Compound & Symmetry & Case & experiment & Method & Remark & Result \\
\hline
Sr$_3$Ta$_6$Si$_4$O$_{26}$ & P$\bar{6}$2m, #189 & - & - & DFT (r2SCAN) & - & Sr-site V$_{zz}$ -1.32 ×10²¹ V/m²; asymmetry parameter η of the Sr EFG tensor 0.27; Sr quadrupolar coupling constant C$_Q$ (absolute value) 9.76 MHz; highest Sr NQR frequency 1.62 MHz; Ta-site V$_{zz}$ -22.1 ×10²¹ V/m²; asymmetry parameter η of the Ta EFG tensor 0.20 \\
CuAg$_3$Cd$_2$Si$_2$Te$_8$ & C2, #5 & - & - & PET-OMat-S (machine-learned potential) & - & formation energy from the elements -0.18 eV per atom \\
MgPt3 & Pm-3m & - & - & DFT (r2SCAN) & - & highest phonon energy ħω_max 35 meV \\
LaPtPdAu & Pmmm, #47 & - & - & TPSS & - & density of states within about 0.2 eV of the Fermi energy 0.272 states/eV per atom; mean magnitude of the group velocity on the Fermi surface 4.831 10⁵ m/s \\
RbNbBr$_3$Cl$_3$ & R3m, #160 & - & - & r2SCAN+rVV10 & - & Cl-site V$_{zz}$ 7.49 ×10²¹ V/m²; asymmetry parameter η of the Cl EFG tensor 0.39; Cl quadrupolar coupling constant C$_Q$ (absolute value) 14.8 MHz; highest Cl NQR frequency 7.58 MHz \\
Ga$_2$TiO$_5$ & P2$_1$, #4 & - & - & DFT (r2SCAN) & signs depend on the cell's orientation & second-order non-linear optical coefficient d23 1.25 pm/V; second-order non-linear optical coefficient d16 1.18 pm/V; second-order non-linear optical coefficient d22 0.66 pm/V; second-order non-linear optical coefficient d14 -0.16 pm/V \\
a-La$_{0.8}$Ti$_{0.2}$O$_{1.37}$N$_{0.15}$ on 4H-SiC & - & - & - & DFT (r2SCAN) & a learned potential made the glass & density of the insulating layer 5.546 g cm⁻³; high-frequency dielectric constant of the insulator 4.356 \\
double perovskite La$_2$MgPtO$_6$ & - & at 300 K & - & DFT (r2SCAN) & - & wavenumber below which modes carry 50% of the heat in a polycrystal with 100 nm grains 64 1/cm; wavenumber below which modes carry 90% of the heat in a polycrystal with 100 nm grains 169 1/cm \\
SrCaCl4 & P4/mmm & - & - & hybrid DFT (HSE06) & - & calculated VBM–CBM gap 6.28 eV \\
C$_{13}$H$_{12}$N$_4$O & P2$_1$, #4 & - & - & r2SCAN+rVV10 & - & O-site V$_{zz}$ 12.9 ×10²¹ V/m²; asymmetry parameter η of the O EFG tensor 0.07; O quadrupolar coupling constant C$_Q$ (absolute value) 8.01 MHz; highest O NQR frequency 2.40 MHz \\
Ba2YAlTe5 & Cmc21 & (061) surface & - & DFT (r2SCAN) & may be polar & specific surface energy 0.45 J m-2 \\
PrErH$_2$Cl$_4$ & P$\bar{6}$m2, #187 & Er vacancy, in equilibrium with the phases into which the crystal would decompose & - & r2SCAN+rVV10 with HSE06 band edges & further charges may be stable & defect formation energy ΔH$_D$,q (q = +1, E$_F$ = E$_V$) 2.42 eV; defect formation energy ΔH$_D$,q (q = 0, E$_F$ = E$_V$) 5.33 eV; defect formation energy ΔH$_D$,q (q = -1, E$_F$ = E$_V$) 7.08 eV; defect formation energy ΔH$_D$,q (q = -3, E$_F$ = E$_V$) 17.18 eV \\
BaPd8As4 & I4/m & - & - & DFT (r2SCAN) & - & Ba 5p orbital occupancy per atom 6.0; E$_F$-referenced center of mass of the occupied Ba 5p partial DOS -14.34 eV; Pd 4d orbital occupancy per atom 9.2; E$_F$-referenced center of mass of the occupied Pd 4d partial DOS -3.32 eV; As 4s orbital occupancy per atom 1.6; E$_F$-referenced center of mass of the occupied As 4s partial DOS -11.94 eV \\
Na$_2$ZnPt$_2$O$_6$ & C2/m, #12 & - & - & hybrid DFT (HSE06) & - & calculated VBM–CBM gap 3.66 eV \\
BaRu$_2$BP & I4mm, #107 & - & - & DFT (r2SCAN) & metallic, and in good metals electrons carry most of the heat & κ$_e$ (Wiedemann–Franz, 300 K) 35 W m-1 K-1; Pugh's ductility index (B/G) 1.85; longitudinal sound velocity v$_L$ 4.94 km s⁻¹; shear-wave speed c$_s$ 2.77 km s⁻¹; Debye velocity 3.08 km s⁻¹; Debye characteristic temperature 345 K; amorphous limit of the lattice thermal conductivity 0.82 W m-1 K-1 \\
LaYNi$_2$ & Amm2, #38 & - & - & DFT (r2SCAN) & - & average interband ε₂ between 800 and 2500 nm 32 \\
ordered Mg$_{0.5}$Cd$_{0.5}$Te & P3m1, #156 & electrons in the conduction band & - & HSE06 + spin-orbit coupling & - & thermopower S with 1e+18 carriers/cm³ at 900 K -394 μV/K; thermopower S with 1e+19 carriers/cm³ at 900 K -206 μV/K; thermopower S with 1e+20 carriers/cm³ at 900 K -74 μV/K \\
CsPu$_2$Cl$_6$ & C2/m, #12 & - & - & r2SCAN+U & - & magnetic moment per atom 1.22 μB per atom \\
hcp Tc & P63/mmc & - & cohesive energy 6.85 eV per atom (hexagonal) & DFT (r2SCAN) & - & crystal cohesive energy 6.26 eV per atom \\
YbAl$_2$As$_2$O$_7$ & R32, #155 & - & - & hybrid DFT (HSE06) & - & calculated VBM–CBM gap 2.27 eV \\
Gd4Cu2O & I4/mmm & - & - & DFT (r2SCAN) & - & Cu-site V$_{zz}$ 5.74 ×10²¹ V/m²; asymmetry parameter η of the Cu EFG tensor 0.00; Cu quadrupolar coupling constant C$_Q$ (absolute value) 30.5 MHz; highest Cu NQR frequency 15.3 MHz; O-site V$_{zz}$ 3.04 ×10²¹ V/m²; asymmetry parameter η of the O EFG tensor 0.00 \\
wurtzite-stannite Cu$_2$ZnSnS$_4$ & - & - & Cu2ZnSnS4 (I-4): volume 20.02 Å³/atom (293 K, diffraction) & hybrid DFT (HSE06) & - & volume 20.2 Å3/atom \\
ScZr$_3$Mn$_8$ & Cm, #8 & - & - & DFT (r2SCAN) & - & magnetization 0.27 T; DOS spin polarization at E$_F$ 27 % \\
Gd$_2$HfO$_5$ & C2/c, #15 & - & - & DFT (r2SCAN) & - & d ln μ/d ln V of the magnetic moment μ 0.01; bulk modulus of elasticity 136 GPa \\